Compound, Symmetry, System, Method, Remark, Volume [Å³/atom], observed
CsCd4As3, P4/mmm, -, r2SCAN meta-GGA, -, 28.1, "volume 27.29 Å³/atom (200 K, diffraction)"
NiRhTaO6, P42nm, -, r²SCAN+U, -, 10.8, -
RaYBr5, C2/c, -, r²SCAN+rVV10, -, 30.7, -
ZrTaO4F, P222_1, -, r2SCAN meta-GGA, -, 13.3, -
CsPt2B2, C2/m, -, r2SCAN meta-GGA, -, 22.4, -
LaCuI, P-3m1, -, r²SCAN+rVV10, -, 30.5, -
MoPdPt, Cmmm, "SL with (m, n) = (1, 1)", GGA-PBEsol, -, 14.8, -
SrMg3Hf2Zr2Sb8, C2/m, -, PET-OMat-S (machine-learned potential), -, 27.0, -
EuNiO3, Pnma, -, r²SCAN+U, -, 10.9, -
RuIrCo, P3m1, -, PET-OMat-S (machine-learned potential), -, 13.2, -
C30H32N2O2, P-1, -, rVV10, doubtful: two programs disagree under rVV10, 8.4, "volume 9.14 Å³/atom (293 K, diffraction)"
Tl2AgRhF6, Fm-3m, -, r2SCAN meta-GGA, -, 16.3, -